Simulation summary

tetragonal Ni₅Ga₃B₂ [P4/mbm, tetragonal] by DFT-r2SCAN -> magnetic moment 0.00 μB/atom
orthorhombic ScV₆Ga₆ [Immm, orthorhombic] by DFT-r2SCAN -> magnetic moment 0.10 μB/atom
orthorhombic K₂ZrO₃ [Pnma, orthorhombic] by DFT-r2SCAN -> magnetic moment 0.00 μB/atom
tetragonal W₃Cr₂ [P4/mmm, tetragonal], (1 0 1) slab, 11.9 Å thick layer by DFT-r2SCAN -> magnetic moment 0.30 μB/atom
orthorhombic ScGeTe₄ [Cmc2₁, orthorhombic] by r2SCAN+rVV10 -> magnetic moment 0.00 μB/atom
trigonal Mg₂Ga₂O₃ [P-3m1, trigonal] by DFT-r2SCAN -> magnetic moment 0.00 μB/atom
tetragonal Sr₂NiPdB₂N₂ [P-4m2, tetragonal] by DFT-PBEsol -> magnetic moment 0.00 μB/atom
tetragonal BaSrRhPdB₂N₂ [P-4m2, tetragonal] by DFT-r2SCAN -> magnetic moment 0.00 μB/atom
Mn2Fe3Co2 [Cm], +1.8% shear strain between [010] and [001] by DFT-HSE06 -> magnetic moment 2.72 μB/atom
Rb2AcPuO6 [Fm-3m] by DFT-r2SCAN -> magnetic moment 0.00 μB/atom
monoclinic V₃Ni₆Ga [P2₁/m, monoclinic] by DFT-r2SCAN -> magnetic moment 0.00 μB/atom
MgHf2N3 [P-3m1] by DFT-r2SCAN -> magnetic moment 0.00 μB/atom
YSc12Zr6Pt45 [R3m] by DFT-r2SCAN (remark: the magnetic order is undecided) -> magnetic moment 0.02 μB/atom
orthorhombic ZrCoZn [Cmcm, orthorhombic] by DFT-r2SCAN (remark: the magnetic order is undecided) -> magnetic moment 0.00 μB/atom
orthorhombic K₂SrNpF₈ [Pmmm, orthorhombic] by r2SCAN+U -> magnetic moment 0.25 μB/atom
rhombohedral La₂Rh [R-3m, rhombohedral] by DFT-r2SCAN -> magnetic moment 0.14 μB/atom
monoclinic Y₂NiMnO₆ [P2₁/c, monoclinic] by r2SCAN+U -> magnetic moment 0.50 μB/atom [measured: saturation moment per atom = 0.497 μB (polycrystal, 5 K, magnetization up to 5 T)]
orthorhombic AgMg₄ScS₆ [Fddd, orthorhombic] by DFT-r2SCAN -> magnetic moment 0.00 μB/atom
MnCuAl2 [I4/mmm] by DFT-r2SCAN -> magnetic moment 0.00 μB/atom
CoSb3 [Im-3] by DFT-r2SCAN -> magnetic moment 0.00 μB/atom
chalcopyrite CuGaSe₂ by DFT-r2SCAN -> magnetic moment 0.00 μB/atom
monoclinic BaYbFe₄O₇ [P2₁, monoclinic] by r2SCAN+U -> magnetic moment 0.00 μB/atom
tetragonal MnPtCu₂ [I4/mmm, tetragonal] by DFT-r2SCAN -> magnetic moment 1.09 μB/atom
Sr3YBi3 [P213] by r2SCAN+rVV10 -> magnetic moment 0.00 μB/atom
tetragonal BaCaLa [P4/nmm, tetragonal] by DFT-r2SCAN -> magnetic moment 0.00 μB/atom
tetragonal TiVRu₂Si₄ [P4/mmm, tetragonal], at the lattice parameters of TiVNi₂Si₄ by TASK -> magnetic moment 0.18 μB/atom
monoclinic In₃SbTe₃ [Cm, monoclinic] by r2SCAN+rVV10 -> magnetic moment 0.00 μB/atom
Ni4Si [Cmmm] by DFT-r2SCAN (remark: the magnetic order is undecided) -> magnetic moment 0.19 μB/atom
tetragonal Fe₂Ge [I4/mmm, tetragonal], (1 0 1) slab, 11.3 Å thick layer by DFT-HSE06 -> magnetic moment 1.93 μB/atom
tetragonal RaFeCl₄ [I4₁22, tetragonal] by r2SCAN+U+rVV10 -> magnetic moment 0.00 μB/atom
orthorhombic Sc₂PtSi₃ [Fmmm, orthorhombic] by DFT-r2SCAN -> magnetic moment 0.00 μB/atom
triclinic Mn₃Fe₉C₄ [P1, triclinic] by DFT-r2SCAN -> magnetic moment 1.84 μB/atom